DFT results

| Crystal | Space group | System | Functional | Remark | Result | experimental value |
|---|---|---|---|---|---|---|
| Zn3Cd2HgTe6 | P3m1 | - | HSE06 | - | density 5.975 g/cm³; mean distance to the nearest neighbour 2.718 Å; lattice constant a 4.487 Å; lattice constant c 22.11 Å; mean distance from the Zn site to its 4 nearest neighbours 2.702 Å | - |
| I-42d AgAlS2(110) on Pnnm In4Se3(100) | - | - | r²SCAN+rVV10 | - | work of separation 1.06 J/m²; shortest distance across 2.41 Å; interface dipole -0.02 eV | - |
| Hf3NiAl3Ge2 | P-62m | - | r2SCAN | - | formation energy -0.62 eV per atom | - |
| Zr4CN | Imma | - | r2SCAN | - | log moment slope with log volume -4.75; hydrostatic bulk modulus 137 GPa | - |
| FeSeO4 | Pmn21 | - | r²SCAN+U | - | electron density of states mass 0.46 m_e; effective density of conduction states at 300 K 7.9e+18 per cm³; distance to the next conduction band of its spin 1.04 eV; hole mass 29 m_e; hole density of states mass 16 m_e; effective density of valence states at 300 K 1.6e+21 per cm³ | - |
| PtTeSe/MoSSe heterobilayer | - | - | r²SCAN+rVV10 with HSE06 band edges | this method failed a lab check: barrier for holes | hole barrier from the lower sheet into the upper -0.00309 eV | - |
| USn4Se7 | Cm | - | r²SCAN+rVV10 | - | states at Fermi level with spin-orbit coupling 0.34 per eV per atom | - |
| SnTaNbO6 | Cm | - | r²SCAN shifted to the HSE06 gap | - | refractive index at 589 nm (along b) 2.18; refractive index at 589 nm (at 19° from c) 2.18; refractive index at 589 nm (at 42° from a) 2.40 | - |
| La3Mg3Ir | Fd-3m | - | r2SCAN | - | nearest neighbours (La–Ir) 2.87 Å; nearest neighbours (Mg–Mg) 3.18 Å | - |
| Cs4Fe2O5 | C2/c | - | r²SCAN+U | - | energy above hull 0.0 meV/atom; density 4.83 g/cm³ | - |
| Ca2Cu4AuAs3 | P-4m2 | - | r2SCAN | - | colour CIELAB (L*) 72; colour CIELAB (a*) 6; colour CIELAB (b*) 6; colour CIELAB (C*) 9 | - |
| CoFeAlS4 | P4122 | - | r2SCAN | - | field gradient Vzz (Al) -0.54 ×10²¹ V/m²; field gradient's asymmetry (Al) 0.67; quadrupole coupling size (Al) 1.92 MHz; highest NQR line (Al) 0.536 MHz | - |
| ZrPtAl | P-62c | - | r2SCAN | - | field gradient Vzz (Zr) 5.53 ×10²¹ V/m²; field gradient's asymmetry (Zr) 0.61; quadrupole coupling size (Zr) 23.5 MHz; highest NQR line (Zr) 6.64 MHz; field gradient Vzz (Al) 0.84 ×10²¹ V/m²; field gradient's asymmetry (Al) 0.57 | - |
| Ba2AlSbAs | P21/m | - | r²SCAN+rVV10 | - | band centre from the Fermi level (filled shells, Sb 5p) -2.80 eV; electrons per atom (filled shells, As 4s) 1.7; band centre from the Fermi level (filled shells, As 4s) -10.58 eV; electrons per atom (filled shells, As 4p) 4.6; band centre from the Fermi level (filled shells, As 4p) -2.38 eV | - |
| melonite (NiTe2) | - | - | r²SCAN+rVV10 | - | states at Fermi level with spin-orbit coupling 0.54 per eV per atom | - |
| TaCoSi | F-43m | - | PBEsol | doubtful | hole mass (harmonic mean over directions) 0.678 m_e | - |
| LaMgPt4 | F-43m | - | r2SCAN | - | plasma energy 4.4 eV; root mean square Fermi speed 0.59 ×10⁶ m/s; states of both spins at Fermi level 0.40 per eV per atom; electron phonon coupling lambda 0.54; transport electron phonon coupling 0.54; phonon energy below which half of the transport coupling lies 6.0 meV | - |
| NaErO2 | C2/c | Cl_O center, 8f (0.21, 0.44, 0.21), growth conditions giving the lowest defect formation energy | r²SCAN with HSE06 band edges | further charges may be stable | formation energy with Fermi level in mid gap 1.26 eV | - |
| Y3GaS6 | Cmc21 | - | HSE06 | - | calculated band gap 3.09 eV | band gap 2.88 eV (powder, optical absorption edge) |
| YCu2ScTe4 | P2/m | - | HSE06 + spin-orbit coupling | - | undoped Seebeck coefficient (best conducting, 300 K) 281 μV/K; undoped Seebeck coefficient (best conducting, 600 K) 140 μV/K; undoped Seebeck coefficient (best conducting, 900 K) 113 μV/K; undoped Seebeck coefficient (second, 300 K) -282 μV/K; undoped Seebeck coefficient (second, 600 K) -98 μV/K; undoped Seebeck coefficient (second, 900 K) -25 μV/K | - |
| Zr5ZnSb3 | P63/mcm | - | r2SCAN | - | net magnetic moment 0.00 μB per atom | - |
| Lu2Ta2O7 | Fd-3m | - | r2SCAN | - | calculated band gap 0.00 eV | - |
| SrCuVO4(OH) | P212121 | - | r2SCAN | - | nearest neighbours (O–H) 0.98 Å; nearest neighbours (V–O) 1.70 Å; nearest neighbours (Cu–O) 1.91 Å; nearest neighbours (Sr–O) 2.51 Å | - |
| Hf2ZrC3 | P-3m1 | - | r2SCAN | - | formation energy -1.06 eV per atom | - |
| Ca2Rh4InGe3 | P-4m2 | - | r2SCAN | - | field gradient Vzz (Ca) 1.11 ×10²¹ V/m²; field gradient's asymmetry (Ca) 0.29; quadrupole coupling size (Ca) 1.10 MHz; highest NQR line (Ca) 0.233 MHz; field gradient Vzz (In) -5.94 ×10²¹ V/m²; field gradient's asymmetry (In) 0.00 | - |
| Sr5Ge2N6 | C2/c | electrons | r²SCAN + spin-orbit coupling | - | Seebeck coefficient at 300 K (doping 1e+18 per cm³) -340 μV/K; Seebeck coefficient at 300 K (doping 1e+19 per cm³) -158 μV/K; Seebeck coefficient at 300 K (doping 1e+20 per cm³) -44 μV/K | - |
| NaYP2S6 | P-1 | - | r2SCAN | - | band gap's slope at 300 K (by thermal expansion) -0.05 meV/K; band gap's zero point shift (by thermal expansion) -5 meV; band gap's shift at 300 K (by thermal expansion) -12 meV | - |
| Cs3Pm2TbSe6 | C2/m | - | r²SCAN+rVV10 | - | volume 33.1 Å³ per atom | - |
| MnP-type PtGe | - | - | r2SCAN | - | cohesive energy 5.24 eV per atom | - |
| FeSeS | Pmn21 | under +1.5% shear between [010] and [001] | vdW-DF-C09 | - | energy relative to the unstrained cell 1.427 meV/atom; shear stress 2.108 GPa | - |
| Y2ZrN3 | P-3m1 | (10-12) surface | r2SCAN | - | surface energy 1.27 J/m² | - |
| MgAs2 | Cmce | - | SevenNet-l3i5 (machine-learned potential) | - | shear modulus (Hill average) 18.44 GPa; Young's modulus (Hill average) 49.35 GPa; Poisson's ratio (Hill average) 0.338; longitudinal speed of sound in a polycrystal 4.172 km/s; transverse speed of sound in a polycrystal 2.064 km/s; elastic Debye temperature 245.2 K | - |